Calculations on PbBi2Po2Te2 (R-3m) with PET-MAD, harmonic, at constant volume, on a structure that the potential relaxed and DFT didn't yield a harmonic phonon heat capacity at 298 K calculated with a machine-learned potential of 172.9 J/(mol K).
With PET-MAD, harmonic (on a structure that the potential relaxed and DFT didn't), we obtain for Ti3O (P-31m) an upper-to-lower edge frequency ratio of the lowest phonon band gap (machine-learning potential, 1 if no gap) of 1.12, a MLIP zero-point energy E_ZPE of 52.6 meV atom⁻¹, a vibrational entropy at 298 K from a machine-learning potential of 84.8 J/(mol K) and a harmonic phonon heat capacity at 298 K calculated with a machine-learned potential of 84.4 J/(mol K).
Calculations on TiVH (P4/nmm) (double counting: fixed, kelvin: 600) with PBEsol+DMFT at 600 K with a fixed double counting yield a share of the density of states projected onto magnetic ions at the poorer gap edge in dynamical mean-field theory (0 if there is no gap or a wide band sets it) of 0.0 % and an electronic heat capacity coefficient by DMFT of 9.3 mJ/(mol K²).
With PBEsol, quasi-harmonic to first order, at constant pressure, with the electrons' part, if any, we obtain for ZrTiN2 (R-3m) a molar heat capacity C_p at 300 K using the PBEsol functional of 78.8 J/(mol K).
Calculations on chalcopyrite-type ZnSiP2 (temperature: 300) with self-consistent phonons (a learned potential corrected by r2SCAN, on DFT's structure as the potential relaxed it when warm) yield a vibrational free energy at 300 K from SCPH with an r2SCAN-corrected potential of 20.4 meV atom⁻¹, a vibrational entropy at 300 K by SCPH in a potential corrected to r2SCAN of 91.2 J/(mol K) and a SCPH stabilisation temperature with a machine-learned force field corrected to the r2SCAN level of 0.0 K. Measurements on ZnSiP2 (I-42d) find a standard entropy of 83.6 J/(mol K) (298 K, integrated from measured Cp, low-temperature calorimetry).
With DFT-PBEsol, we obtain for NaAlSi (P4/nmm) (at 6 GPa) a softest optical mode frequency at q = 0 (negative if unstable) of 122.6 cm⁻¹, a direction-averaged CLTE at 300 K of 11.96 10⁻⁶/K, a CTE perpendicular to c at 300 K of 11.23 10⁻⁶/K, a linear thermal expansion coefficient parallel to the c axis at 300 K of 13.41 10⁻⁶/K, a mode-averaged Grüneisen parameter at T = 300 K of 1.210 and a C_p at 300 K of 67.35 J/(mol K).
Calculations on RuOsSi2 (P4/mmm) with DFT-PBEsol yield a direction-averaged CLTE at 300 K of 7.405 10⁻⁶/K, a mode-averaged Grüneisen parameter at T = 300 K of 2.248, a C_p at 300 K of 89.80 J/(mol K) and a S at 298.15 K of 98.32 J/(mol K).
Calculations on KF (Fm-3m) with DFT-PBEsol yield a direction-averaged CLTE at 300 K of 32.64 10⁻⁶/K, a mode-averaged Grüneisen parameter at T = 300 K of 1.585, a C_p at 300 K of 49.40 J/(mol K) and a S at 298.15 K of 66.48 J/(mol K). When it is measured, the linear thermal expansion coefficient is 31.4 10⁻⁶/K (cubic), the Grüneisen parameter is 1.45 (298 K, thermal expansion), the heat capacity is 49.113 J/(mol K) (298.15 K, from polynomial fit to data) and the standard entropy is 66.6 J/(mol K) (298.15 K, evaluated compilation).
Calculations on Cs2Sr2BiAs (P4mm) with r2SCAN+rVV10, harmonic yield a r2SCAN ratio of the top to the bottom of the first phonon gap (1 if gapless) of 1, a r2SCAN zero-point vibrational energy of 14.6 meV atom⁻¹ and a vibrational entropy S_vib at 298 K (r2SCAN) of 321.6 J/(mol K).
Calculations on BaCd2P2 (P-3m1) with a learned potential, harmonic, on a structure that the potential relaxed and DFT didn't yield an upper-to-lower edge frequency ratio of the lowest phonon band gap (machine-learning potential, 1 if no gap) of 1.38, a MLIP zero-point energy E_ZPE of 28.8 meV atom⁻¹ and a vibrational entropy at 298 K from a machine-learning potential of 185.0 J/(mol K).
Calculations on GdAcO3 (Pnma) with PBEsol, quasi-harmonic to first order, at constant pressure yield a molar heat capacity C_p at 300 K using the PBEsol functional of 109.0 J/(mol K).
Calculations on KCdP (P-6m2) (element: K) with r2SCAN, harmonic yield a r2SCAN ratio of the top to the bottom of the first phonon gap (1 if gapless) of 1.61, a r2SCAN zero-point vibrational energy of 26.2 meV atom⁻¹, a vibrational entropy S_vib at 298 K (r2SCAN) of 120.0 J/(mol K), a potassium phonon band centre ω_av (r2SCAN) of 102 cm⁻¹, a mean force constant of K (r2SCAN) of 25 N/m and a single-axis r.m.s. atomic displacement √⟨u²⟩ of K at T = 0 K (r2SCAN meta-GGA) of 0.0671 Å.